Simulation summary

## GaP containing 10^18.7 Be atoms/cm³, grown at 500 °C and anion richness 0.5 (0 = anion-poor, 1 = anion-rich)
r²SCAN results
log10 of the holes per cm³: 18.69
acceptor level: 0.0392 eV
supersaturation: -0.144 eV

## orthorhombic vanadium oxide (VO) (Pmmn)
r2SCAN meta-GGA results
largest atomic moment: 2.05 μB
magnetisation: 0.00 T
lead of parallel spins over the best other order: -455 meV per magnetic atom

## cubic cesium sodium bismuth iodide (Cs2NaBiI6) (Fm-3m)
r²SCAN+rVV10 results
net moment: 0.0 μB/atom

## CaCuN (P4/mmm)
r2SCAN meta-GGA results
energy of formation: -0.6 eV/atom

## CsNaCoI4 (I-4)
r²SCAN+rVV10 results
largest atomic moment: 2.47 μB
magnetisation: 0.12 T
lead of parallel spins over the best other order: 1 meV per magnetic atom

## Tl2Ba2O5 (Pnma)
r2SCAN meta-GGA results
electronic permittivity: 5.47
lowest optical vibration at Γ: 32 cm⁻¹
highest vibration at Γ, with the longitudinal shift: 607 cm⁻¹
mean frequency of the polar vibrations: 119 cm⁻¹

## tetragonal barium rhodium oxide (Ba2RhO4) (I4/mmm)
r2SCAN meta-GGA results
density: 6.86 g/cm³
energy above competing phases: 10 meV/atom
cohesive energy: 5.13 eV/atom
states at Fermi level: 0.40 per eV per atom

## monoclinic sodium yttrium silver sulfide (NaY2AgS4) (P2/m)
r2SCAN meta-GGA results
calculated band gap: 2.2 eV

## hexagonal sodium niobium oxide (Na3NbO4) (P6_3mc)
r2SCAN meta-GGA results
net moment: 0.0 μB/atom

## Na2Nb4O11 (Cm)
r2SCAN meta-GGA results
net moment: 0.0 μB/atom

## orthorhombic vanadium rhodium hydride (V3RhH) (Amm2)
r²SCAN+rVV10 results
highest vibration at Γ, without the longitudinal shift: 1542 cm⁻¹
lowest optical vibration: 147 cm⁻¹
frequency of H in step with its own copies: 1423 cm⁻¹

## antiperovskite Rb3AuO (Pm-3m)
r2SCAN meta-GGA results
volume: 34 Å³/atom
lab value: volume = 33.29 Å³/atom (diffraction)

## monoclinic Cs2(OH)Br (P2_1/m)
r²SCAN+rVV10 results
volume: 30 Å³/atom

## rhombohedral Li7Si2B (R-3m)
GGA-PBE results
energy of formation: -0.1 eV/atom

## tetragonal Ca4LaAg3 intermetallic (I4/mcm)
r2SCAN meta-GGA results
density: 4.33 g/cm³
energy above competing phases: 14 meV/atom
cohesive energy: 2.84 eV/atom
states at Fermi level: 0.55 per eV per atom

## D022 TiAl3 (I4/mmm), +1.5% biaxial strain in the (001) plane
r2SCAN meta-GGA results
calculated band gap: 0.0 eV
lab value: unstrained TiAl3 (phase not stated): band gap = 0 eV (metallic, no gap)

## hexagonal vanadium selenide (VSe) (P6_3/mmc)
GGA-PBEsol results
remark: not the ground state
energy of formation: -0.5 eV/atom

## orthorhombic CoAsO4 (Imma), spin-restricted
r²SCAN+U results
volume: 10 Å³/atom

## NaO3Br (R3m)
GGA-PBEsol results
remark: without LO-TO splitting
top optical phonon: 772 cm-1

## NaGeH3 (R3m)
HSE06 hybrid DFT results
calculated band gap: 3.1 eV

## monoclinic Cs3SiS3 (C2/m)
HSE06 hybrid DFT results
calculated least direct gap: 3.66 eV

## trigonal ordered Ta0.5Nb0.5C (P-3m1)
GGA-PBEsol results
density: 11.30 g/cm³
mean distance to the nearest neighbour: 2.220 Å
lattice constant a: 3.086 Å
lattice constant c: 10.61 Å
mean distance from C to its 6 nearest neighbours: 2.222 Å

## hexagonal barium silver gold phosphide (Ba2AgAuP2) (P-6m2)
r²SCAN+rVV10 results
density: 6.95 g/cm³
energy above competing phases: 1 meV/atom
cohesive energy: 4.05 eV/atom

## NiAs-type BaO (P6_3/mmc)
r2SCAN meta-GGA results
highest vibration at Γ, without the longitudinal shift: 392 cm⁻¹
lab value: BaO (Fm-3m): highest zone-centre phonon = 146 cm⁻¹ (infrared TO mode)

## rhombohedral scandium yttrium gallium nitride (ScY2GaN4) (R-3m)
PET-OMAD-S+D3(BJ) (machine-learned potential) results
volume: 12 Å³/atom

## wurtzite InP (P63mc)
GLLB-SC results
mean electron mass: 0.09 m_e
lab value: InP (P63mc): electron mass = 0.078 m_e (nanostructure, along c, magneto-photoluminescence up to 29 T)

## rhombohedral rubidium neodymium telluride (RbNdTe2) (R-3m)
r²SCAN+rVV10 results
remark: 4f levels left out
calculated band gap: 1.6 eV

## Zr3InN4 (Pm-3m)
PET-OMAD-S (machine-learned potential) results
shear modulus (Hill average): 115.5 GPa
Young's modulus (Hill average): 295.0 GPa
highest zone-centre vibration of the computed cell: 481.8 cm⁻¹
energy of mixing from ZrN and InN in the Fm-3m structure: 123.0 meV/atom
Poisson's ratio (Hill average): 0.277
longitudinal speed of sound in a polycrystal: 6.998 km/s

## monoclinic lithium rhodium fluoride (LiRhF4) (P2_1/c)
HSE06 hybrid DFT results
calculated band gap: 3.1 eV

## cristobalite-type BAsO4 (I-4), P = 10 GPa
GGA-PBEsol results
volume: 10 Å³/atom
lab value: BAsO4 (I-4) at ambient pressure: volume = 11.26 Å³/atom (diffraction)

## monoclinic lithium iron nitride (Li3FeN2) (Cm)
r2SCAN meta-GGA results
energy of formation: -0.5 eV/atom

## orthorhombic Y3Pd intermetallic (Pnma)
r2SCAN meta-GGA results
energy of formation: -0.5 eV/atom